iron monosulfide [P4/nmm, no. 129], 2D sheet, 2L by PBE+D3(BJ) (remark: doubtful) -> work function 4.82 eV
Ta2WCN2 [Pm, no. 6] by r²SCAN -> volumetric mass density 14.35 g/cm³, crystal binding energy relative to isolated atoms 7.60 eV atom⁻¹, Fermi-level density of states 0.113 per eV per atom
Li5VB4 [R-3m, no. 166] by r²SCAN -> atomic volume 12.9 Å3/atom
Sr2Zn2I [P63/mmc] by GGA-PBEsol -> room-temperature resistivity 32.0 micro-ohm cm
Ru3Ir [P-6m2, no. 187] by GGA-PBE -> electronic DOS in a window of about ±0.2 eV centered on the Fermi energy 0.756 states/eV per atom, average electron speed at the Fermi level 6.114 10⁵ m/s
Zr3S5Se [P3m1, no. 156] by DFT-LDA (remark: doubtful: the gap is so narrow that the bands may be inverted) -> hole effective mass (harmonic mean over directions) 0.286 mₑ
LaTiNbO6 [Cm, no. 8] by r²SCAN -> volumetric mass density 4.99 g/cm³, energy above the lowest-energy combination of other phases 21 meV per atom, crystal binding energy relative to isolated atoms 6.94 eV atom⁻¹
TaNbS2Cl2 [Pm] by vdW-DF-cx -> volumetric mass density 5.96 g/cm³, energy above the lowest-energy combination of other phases 27 meV per atom
LiTaN2 [R-3m, no. 166], spin polarisation off by r²SCAN -> volumetric mass density 8.61 g/cm³, crystal binding energy relative to isolated atoms 6.01 eV atom⁻¹
C15 LaRh2 [Fd-3m, no. 227] by GGA-PBEsol -> room-temperature resistivity 28.3 micro-ohm cm
LuCu5S4 [P2/m] by HSE -> calculated minimum direct band gap 2.30 eV
galena (lead monosulfide) by r²SCAN -> atomic volume 26.7 Å3/atom [experimental value: volume = 25.86 Å³/atom (120 K, diffraction)]